According to revTPSS, TiRh in P4/mmm has a net moment of 0.00 μB/atom.
At the DFT (r2SCAN) level, BeCdZn2P4 in P2_1, No. 4 shows a theoretical least direct gap of 1.38 eV.
According to r2SCAN+rVV10, wurtzite MgTe in P63mc has an isochoric specific heat at 298 K of 0.308 J/(g K).
According to r2SCAN+rVV10, Ba3MnS5 in I4/mcm, No. 140 has a field gradient Vzz (Mn) of 1.17 ×10²¹ V/m², a field gradient's asymmetry (Mn) of 0.00, a quadrupole coupling size (Mn) of 9.35 MHz and a highest NQR line (Mn) of 2.80 MHz.
According to DFT (r2SCAN), Sc6Zn5Al in Cmmm, No. 65 has a bulk modulus of 82 GPa.
According to hybrid DFT (HSE06), the (100) surface of Ti2ZnAl3 in Cmmm (5.8 Å film) has a density of states within about 0.2 eV of the Fermi level of 0.394 states/eV per atom.
According to r2SCAN+rVV10, Cs3Tl2Cl9 in R-3c, No. 167 has a theoretical band gap of 2.57 eV.
At the SevenNet-l3i5 (machine-learned potential) level, BaTiAsPO8 in P3, No. 143 shows a shear modulus (Hill average) of 27.11 GPa, a Young's modulus (Hill average) of 66.73 GPa, a highest zone-centre vibration of the computed cell of 1070 cm⁻¹, an energy of mixing from BaTiAs2O8 and BaTiP2O8 in the P-3 structure of 4.255 meV/atom, a Poisson's ratio (Hill average) of 0.231 and a longitudinal speed of sound in a polycrystal of 4.423 km/s.
According to DFT (r2SCAN), Mg3PdAu4 in P4/mmm, No. 123 has a unscreened plasma energy of free electrons of 7.09 eV, a least unscreened plasma energy over polarisations of 6.55 eV, a plasmonic quality −ε1/ε2 at 633 nm of 1.4, a sunlight absorbed by an opaque piece of 21 %, a daylight through a 10 nm film of 32 % and a width of hyperbolic range of 0.00 eV.
At the r2SCAN+rVV10 level, the TiC(100) (Fm-3m)/CuPN2(101) (I-42d) interface (remark: this method failed a lab check: work of separation) shows a work of separation of 2.46 J/m².
According to DFT (r2SCAN), Sc2NbRh5B2 in P4/mbm, No. 127 has a mean Bader charge (Sc) of 1.67 e, a mean Bader charge (Nb) of 1.30 e, a mean Bader charge (Rh) of -0.85 e and a mean Bader charge (B) of -0.20 e.
According to DFT (r2SCAN), the 119Sn Mössbauer spectrum of In8Sn in I4/mmm, No. 139 has an isomer shift against CaSnO3 or SnO2 (Sn) of 2.79 mm/s, a quadrupole splitting (Sn) of -0.51 mm/s, a field gradient Vzz (Sn) of 6.10 ×10²¹ V/m² and a field gradient's asymmetry (Sn) of 0.00.
According to r2SCAN+U shifted to the HSE06 gap, ZnMoF5 in C2/c has an onset of direct absorption at 1 per μm of 4.91 eV, a theoretical onset above band gap of 1.00 eV, an onset of direct absorption at 10 per μm of 7.16 eV, a direct absorption at 589 nm of 0.00 per μm and an efficiency of an ideal solar cell 0.5 μm thick by direct absorption of 0.0 %.
According to r2SCAN with spin–orbit coupling, ottemannite Sn2S3 (remark: The undoped crystal's own electrons and holes change the coefficient by 10 μV/K or more up to 10¹⁹ per cm³ at 900 K, and the second set's often at heavier doping and lower temperature too. Those values hang on the gap, and on giving electrons and holes the same relaxation time. r2SCAN usually makes a gap too narrow. HSE06 gives these bands a gap of 1.23 eV) has a undoped Seebeck coefficient (600 K) of -188 μV/K and a undoped Seebeck coefficient (900 K) of -129 μV/K.
At the rev-vdW-DF2 level, ZnH2 in Cmce, No. 64 shows a density of 3.85 g/cm³.
At the DFT (r2SCAN) level, Mo2O3 in R-3c shows a volume of 10.4 Å³/atom.
At the DFT (PBEsol) level, CaB2O4 in Cccm, No. 66 shows a mean electron mass of 1.14 m_e.
At the DFT (r2SCAN) level, Li3NbO4 in I4/mmm, No. 139 shows a volume of 8.9 Å³/atom. Experimentally, Li3NbO4 (C2/m) has a volume of 9.39 Å³/atom (20 K, diffraction).
At the r2SCAN+U level, CaNi2Fe(PO4)3 in Imma, No. 74 shows a rms displacement at 298 K (O, a) of 0.086 Å, a rms displacement at 298 K (O, b) of 0.079 Å and a rms displacement at 298 K (O, c) of 0.080 Å.
According to DFT (r2SCAN), LaMg2PtAu in I4mm, No. 107 has a resistivity times mean free path along worst axis of 12.9 ×10⁻¹⁶ Ω m².
According to r2SCAN+rVV10, RbTl3U2Te6 in C2/m, No. 12 has a nearest neighbours (U–Te) of 2.90 Å, a nearest neighbours (Tl–Te) of 3.28 Å and a nearest neighbours (Rb–Te) of 3.48 Å.
At the HSE03 level, τ-MnAl ((110) plane strained biaxially by -2.4%, remaining dimensions unchanged) (remark: doubtful) shows an energy relative to the unstrained cell of 12.64 meV/atom and a mean in-plane stress, positive in tension of -5.680 GPa.
At the DFT (r2SCAN) level, Na2RuH6 in Cmcm, No. 63 shows a hole mass (along b) of 0.79 m_e, a hole mass (along c) of 3.3 m_e and a hole mass (along a) of 4.2 m_e.
According to HSE06 with spin–orbit coupling, electrons in Sr2ZnGe2OS6 in P-421m has a Seebeck coefficient at 900 K (doping 1e+18 per cm³) of -524 μV/K, a Seebeck coefficient at 900 K (doping 1e+19 per cm³) of -331 μV/K, a Seebeck coefficient at 900 K (doping 1e+20 per cm³) of -173 μV/K and a Seebeck coefficient at 900 K (doping 1e+21 per cm³) of -70 μV/K.